DFT results

crystal & space group & functional & remark & result & experiment \\
\hline
Ba₃Al₃N₅ & No. 2 & r²SCAN & - & pressure derivative of the band gap 1.6 meV/GPa; theoretical derivative of the band gap with respect to ln V -0.17 eV; theoretical rate of change of the minimum vertical gap with the natural logarithm of volume -0.45 eV; bulk modulus −V(∂P/∂V) 102 GPa & - \\
MgS & No. 186 & r²SCAN & - & pressure derivative of the band gap 87.5 meV/GPa; theoretical derivative of the band gap with respect to ln V -5.24 eV; theoretical rate of change of the minimum vertical gap with the natural logarithm of volume -5.24 eV; bulk modulus −V(∂P/∂V) 59.9 GPa & MgS (Fm-3m): bulk modulus = 78.9 GPa (powder, high-pressure equation of state) \\
Zn(IO3)(OH) & Cc & r2SCAN+rVV10 & - & pressure derivative of the band gap -31.6 meV/GPa; theoretical derivative of the band gap with respect to ln V 0.98 eV; theoretical rate of change of the minimum vertical gap with the natural logarithm of volume 1.45 eV; bulk modulus −V(∂P/∂V) 31.0 GPa & - \\
Ba₃Sc₄O₉ & No. 148 & r²SCAN & - & pressure derivative of the band gap 22.0 meV/GPa; theoretical derivative of the band gap with respect to ln V -2.90 eV; theoretical rate of change of the minimum vertical gap with the natural logarithm of volume -2.17 eV; bulk modulus −V(∂P/∂V) 132 GPa & - \\
CaS₂O₆ & No. 146 & r2SCAN+rVV10 & - & pressure derivative of the band gap -29.7 meV/GPa; theoretical derivative of the band gap with respect to ln V 0.34 eV; theoretical rate of change of the minimum vertical gap with the natural logarithm of volume 0.03 eV; bulk modulus −V(∂P/∂V) 11.4 GPa & - \\
Y₃PS₆ & No. 36 & r²SCAN & - & pressure derivative of the band gap -11.3 meV/GPa; theoretical derivative of the band gap with respect to ln V 0.60 eV; theoretical rate of change of the minimum vertical gap with the natural logarithm of volume 2.36 eV; bulk modulus −V(∂P/∂V) 53.2 GPa & - \\
A-type Pr2O3 & P-3m1 & r²SCAN & 4f levels left out & pressure derivative of the band gap 12.9 meV/GPa; theoretical derivative of the band gap with respect to ln V -1.61 eV; theoretical rate of change of the minimum vertical gap with the natural logarithm of volume -0.03 eV; bulk modulus −V(∂P/∂V) 125 GPa & - \\
Sr₂CaIn₂As₄ & No. 12 & r2SCAN+rVV10 & - & pressure derivative of the band gap -26.8 meV/GPa; theoretical derivative of the band gap with respect to ln V 1.23 eV; bulk modulus −V(∂P/∂V) 45.8 GPa & - \\
Mg4N2S & Cmcm & r²SCAN & - & pressure derivative of the band gap 44.4 meV/GPa; theoretical derivative of the band gap with respect to ln V -4.58 eV; theoretical rate of change of the minimum vertical gap with the natural logarithm of volume -4.63 eV; bulk modulus −V(∂P/∂V) 103 GPa & - \\
La₆CrO₁₂ & No. 148 & r²SCAN & - & pressure derivative of the band gap -3.1 meV/GPa; theoretical derivative of the band gap with respect to ln V 0.40 eV; theoretical rate of change of the minimum vertical gap with the natural logarithm of volume 0.40 eV; bulk modulus −V(∂P/∂V) 128 GPa & - \\
Ba₂MoF₈ & No. 12 & r2SCAN+U & - & pressure derivative of the band gap -4.5 meV/GPa; theoretical derivative of the band gap with respect to ln V 0.22 eV; theoretical rate of change of the minimum vertical gap with the natural logarithm of volume -0.08 eV; logarithmic derivative of the magnetic moment with respect to volume 0.02; bulk modulus −V(∂P/∂V) 49.2 GPa & - \\
C13H19NO4 & P21 & r2SCAN+rVV10 & - & pressure derivative of the band gap -78.1 meV/GPa; theoretical derivative of the band gap with respect to ln V 1.17 eV; theoretical rate of change of the minimum vertical gap with the natural logarithm of volume 1.12 eV; bulk modulus −V(∂P/∂V) 15.0 GPa & - \\
GeF₃ & No. 225 & r²SCAN & - & pressure derivative of the band gap -67.5 meV/GPa; theoretical derivative of the band gap with respect to ln V 4.69 eV; theoretical rate of change of the minimum vertical gap with the natural logarithm of volume 4.50 eV; bulk modulus −V(∂P/∂V) 69.5 GPa & - \\
rutile TiO₂ & - & r²SCAN & - & pressure derivative of the band gap 4.3 meV/GPa; theoretical derivative of the band gap with respect to ln V -0.99 eV; theoretical rate of change of the minimum vertical gap with the natural logarithm of volume -0.99 eV; bulk modulus −V(∂P/∂V) 230 GPa & pressure slope of the gap = 11.9 meV/GPa (rutile, 298 K, indirect edge, wavelength-modulated absorption), bulk modulus = 215.5 GPa (rutile, adiabatic, ultrasonic) \\
Ba3Fe2RhO9 & P63mc & r2SCAN+U & - & pressure derivative of the band gap -14.0 meV/GPa; theoretical derivative of the band gap with respect to ln V 1.73 eV; theoretical rate of change of the minimum vertical gap with the natural logarithm of volume 1.73 eV; logarithmic derivative of the magnetic moment with respect to volume 0.25; bulk modulus −V(∂P/∂V) 123 GPa & - \\
In₂Nb₃Cl₉ & No. 12 & r²SCAN & - & pressure derivative of the band gap -54.0 meV/GPa; theoretical derivative of the band gap with respect to ln V 0.67 eV; theoretical rate of change of the minimum vertical gap with the natural logarithm of volume 0.71 eV; bulk modulus −V(∂P/∂V) 12.5 GPa & - \\
K₃Fe₂O₄ & No. 43 & r2SCAN+U & - & pressure derivative of the band gap 34.9 meV/GPa; theoretical derivative of the band gap with respect to ln V -2.34 eV; theoretical rate of change of the minimum vertical gap with the natural logarithm of volume -2.36 eV; logarithmic derivative of the magnetic moment with respect to volume 0.12; bulk modulus −V(∂P/∂V) 67.0 GPa & - \\
C₇H₈AuBrN₂ & No. 2 & r2SCAN+rVV10 & - & pressure derivative of the band gap -182 meV/GPa; theoretical derivative of the band gap with respect to ln V 2.18 eV; theoretical rate of change of the minimum vertical gap with the natural logarithm of volume 2.05 eV; bulk modulus −V(∂P/∂V) 11.9 GPa & - \\
BaAgNbSe₄ & No. 11 & r2SCAN+rVV10 & - & pressure derivative of the band gap -78.5 meV/GPa; theoretical derivative of the band gap with respect to ln V 2.04 eV; theoretical rate of change of the minimum vertical gap with the natural logarithm of volume 1.71 eV; bulk modulus −V(∂P/∂V) 26.0 GPa & - \\
Ba₄Hf₃O₁₀ & No. 139 & r²SCAN & - & pressure derivative of the band gap 14.4 meV/GPa; theoretical derivative of the band gap with respect to ln V -2.05 eV; theoretical rate of change of the minimum vertical gap with the natural logarithm of volume -0.50 eV; bulk modulus −V(∂P/∂V) 143 GPa & - \\
CuIn2GeO6 & P1 & r²SCAN & - & pressure derivative of the band gap -11.8 meV/GPa; theoretical derivative of the band gap with respect to ln V 1.89 eV; theoretical rate of change of the minimum vertical gap with the natural logarithm of volume 1.65 eV; logarithmic derivative of the magnetic moment with respect to volume 0.12; bulk modulus −V(∂P/∂V) 160 GPa & - \\
NiScF₅ & No. 15 & r2SCAN+U & - & pressure derivative of the band gap 2.9 meV/GPa; theoretical derivative of the band gap with respect to ln V -0.31 eV; theoretical rate of change of the minimum vertical gap with the natural logarithm of volume -0.64 eV; logarithmic derivative of the magnetic moment with respect to volume 0.01; bulk modulus −V(∂P/∂V) 108 GPa & - \\
NH4(HF)3F & R3c & r2SCAN+rVV10 & - & pressure derivative of the band gap 140 meV/GPa; theoretical derivative of the band gap with respect to ln V -2.81 eV; theoretical rate of change of the minimum vertical gap with the natural logarithm of volume -2.81 eV; bulk modulus −V(∂P/∂V) 20.0 GPa & - \\
C₁₀H₁₂O₁₄Y₂ & No. 2 & r2SCAN+rVV10 & - & pressure derivative of the band gap 21.0 meV/GPa; theoretical derivative of the band gap with respect to ln V -0.44 eV; theoretical rate of change of the minimum vertical gap with the natural logarithm of volume 0.04 eV; bulk modulus −V(∂P/∂V) 20.8 GPa & - \\